Computed values

Task: estimate the HSE06+BSE result for silver(I) tricyanomethanide in #46.
Answer: binding energy of the lowest Q = 0 exciton 2.001 eV, lowest bright exciton energy 4.078 eV and n at 589 nm including e–h interaction 2.006

Task: estimate the HSE06+BSE result for Mg₅ZnO₆ in #164 (+2.25% biaxial strain parallel to (0001)).
Answer: binding energy of the lowest Q = 0 exciton 0.641 eV and n at 589 nm including e–h interaction 1.912

Task: estimate the HSE06+BSE result for K₂PbSe₂O₈ in #166.
Answer: binding energy of the lowest Q = 0 exciton 1.553 eV, lowest bright exciton energy 4.111 eV and n at 589 nm including e–h interaction 1.935

Task: estimate the HSE06+BSE result for BaMgS2O8 in R-3.
Answer: binding energy of the lowest Q = 0 exciton 1.148 eV, lowest bright exciton energy 7.072 eV and n at 589 nm including e–h interaction 1.711

Q: What does HSE06+BSE give for K2NiF4-type Rb₂MgF₄?
A: The binding energy of the lowest Q = 0 exciton is 1.547 eV, the lowest bright exciton energy is 7.060 eV and the n at 589 nm including e–h interaction is 1.503.

Task: estimate the HSE06+BSE result for Cs₃RbN₆Br₂ in #75 (fixed Cs₃RbN₆I₂ cell).
Answer: binding energy of the lowest Q = 0 exciton 2.461 eV

Task: estimate the HSE06+BSE result for strontium dioxide in #15.
Answer: binding energy of the lowest Q = 0 exciton 2.423 eV, lowest bright exciton energy 4.651 eV and n at 589 nm including e–h interaction 1.872

Task: estimate the HSE06+BSE result for CaTl₂Cl₄ in #12.
Answer: binding energy of the lowest Q = 0 exciton 0.673 eV and n at 589 nm including e–h interaction 2.142

In the lab, unstrained SiO2 (tridymite) shows a refractive index of 1.47 (average). In the lab, unstrained SiO2 (α-quartz, P3121) shows an exciton binding energy of 0.6 eV (single crystal, approximate, absorption edge minus first exciton peak).
Task: estimate the HSE06+BSE result for beta-cristobalite SiO2 in I-42d (-2% uniaxial strain along [110]).
Answer: binding energy of the lowest Q = 0 exciton 1.307 eV and n at 589 nm including e–h interaction 1.543

Measurements on N2 (solid) at ambient pressure find a refractive index of 1.22 (4 K).
Q: What does HSE06+BSE give for elemental nitrogen in #194 (at p = 0.5 GPa)?
A: The binding energy of the lowest Q = 0 exciton is 5.782 eV, the lowest bright exciton energy is 7.380 eV and the n at 589 nm including e–h interaction is 1.415.

Q: What does HSE06+BSE give for Cs₂KGaF₆ in #225 (+3% [001] uniaxial strain, lateral dimensions fixed)?
A: The binding energy of the lowest Q = 0 exciton is 1.813 eV, the lowest bright exciton energy is 6.950 eV and the n at 589 nm including e–h interaction is 1.541.

In the lab, unstrained Al2TiO5 (Cmcm) shows a refractive index of 2.025 (at 589 nm, least principal value).
Q: What does HSE06+BSE give for β-Al2TiO5 in Cmcm (-0.75% biaxial strain in the (100) plane)?
A: The binding energy of the lowest Q = 0 exciton is 1.115 eV, the lowest bright exciton energy is 3.919 eV and the n at 589 nm including e–h interaction is 2.049.

Task: estimate the HSE06+BSE result for GaCl₂I in #2 (at p = 2 GPa).
Answer: binding energy of the lowest Q = 0 exciton 1.321 eV and n at 589 nm including e–h interaction 2.105

Q: What does HSE06+BSE give for C2H6Zn in P21/c (at 0.5 GPa)?
A: The binding energy of the lowest Q = 0 exciton is 1.319 eV, the lowest bright exciton energy is 4.784 eV and the n at 589 nm including e–h interaction is 1.894.

Q: What does HSE06+BSE give for CsB₃S₅ in #1?
A: The binding energy of the lowest Q = 0 exciton is 1.043 eV and the lowest bright exciton energy is 2.836 eV.

When Mg2GeO4 (Fd-3m) is measured, the refractive index is 1.769 (powder, at 589 nm, grain immersion in white light).
Q: What does HSE06+BSE give for Mg2GeO4 in I-42d?
A: The binding energy of the lowest Q = 0 exciton is 0.764 eV, the lowest bright exciton energy is 4.409 eV and the n at 589 nm including e–h interaction is 1.746.

Q: What does HSE06+BSE give for ZnC₄H₄S₄ in #5?
A: The binding energy of the lowest Q = 0 exciton is 1.345 eV and the lowest bright exciton energy is 2.243 eV.

Task: estimate the G0W0+BSE result for SrScF5 in P-1 (on the lattice of SrAuF5).
Answer: binding energy of the lowest Q = 0 exciton 2.206 eV, lowest bright exciton energy 6.895 eV and n at 589 nm including e–h interaction 1.421

Task: estimate the HSE06+BSE result for CsRb₂CdF₅ in #71 (-2.25% biaxial strain parallel to (100)).
Answer: binding energy of the lowest Q = 0 exciton 1.281 eV and n at 589 nm including e–h interaction 1.557

Q: What does HSE06+BSE give for Rb2O8IBr in I-4m2 (at 2.5 GPa)?
A: The binding energy of the lowest Q = 0 exciton is 2.827 eV and the lowest bright exciton energy is 3.173 eV.

Q: What does HSE06+BSE give for M-type lutetium orthotantalate in #15 (remark: doubtful)?
A: The binding energy of the lowest Q = 0 exciton is 0.814 eV and the n at 589 nm including e–h interaction is 2.194.

Task: estimate the G0W0+BSE result for MgSnBr6 in R-3.
Answer: binding energy of the lowest Q = 0 exciton 0.537 eV and lowest bright exciton energy 2.535 eV

As measured, Sc2Ge2O7 (C2/m) has a refractive index of 1.847.
Q: What does HSE06+BSE give for thortveitite-type scandium digermanate?
A: The binding energy of the lowest Q = 0 exciton is 0.882 eV, the lowest bright exciton energy is 5.501 eV and the n at 589 nm including e–h interaction is 1.958.

Q: What does HSE06+BSE give for Rb₂SCl₆ in #225?
A: The binding energy of the lowest Q = 0 exciton is 1.033 eV and the lowest bright exciton energy is 2.111 eV.

In the lab, KCN (Fm-3m) at ambient pressure shows a refractive index of 1.41 (single crystal, at 589 nm, 298 K).
Task: estimate the HSE06+BSE result for potassium cyanide in #9 (at p = 0.5 GPa).
Answer: binding energy of the lowest Q = 0 exciton 3.047 eV, lowest bright exciton energy 4.052 eV, reflectance at 589 nm 5.142 % and n at 589 nm 1.587

Q: What does G0W0+BSE give for Ba₂LaBiO₆ in #12 (remark: doubtful)?
A: The binding energy of the lowest Q = 0 exciton is 0.668 eV and the n at 589 nm including e–h interaction is 2.166.

Q: What does HSE06+BSE give for Ag₃TaSSe₃ in #160?
A: The binding energy of the lowest Q = 0 exciton is 0.649 eV and the lowest bright exciton energy is 2.517 eV.

Q: What does G0W0+BSE give for HfAl2F8 in C2/m (+2% biaxial strain in the (010) plane)?
A: The binding energy of the lowest Q = 0 exciton is 1.554 eV, the lowest bright exciton energy is 5.149 eV and the n at 589 nm including e–h interaction is 1.549.

Task: estimate the HSE06+BSE result for Cs₂NaAlH₆ in #225.
Answer: binding energy of the lowest Q = 0 exciton 0.534 eV and n at 589 nm including e–h interaction 2.068

Task: estimate the HSE06+BSE result for α-divanadium pentoxide (+3% biaxial strain parallel to (100)).
Answer: binding energy of the lowest Q = 0 exciton 1.367 eV and lowest bright exciton energy 2.977 eV

Task: estimate the HSE06+BSE result for C₆H₆IP in #11.
Answer: binding energy of the lowest Q = 0 exciton 1.315 eV and lowest bright exciton energy 2.528 eV

Task: estimate the G0W0+BSE result for NBrCl in #2 (+2.4% equibiaxial strain in (100), other strain components zero).
Answer: binding energy of the lowest Q = 0 exciton 1.898 eV, lowest bright exciton energy 4.168 eV and n at 589 nm including e–h interaction 1.923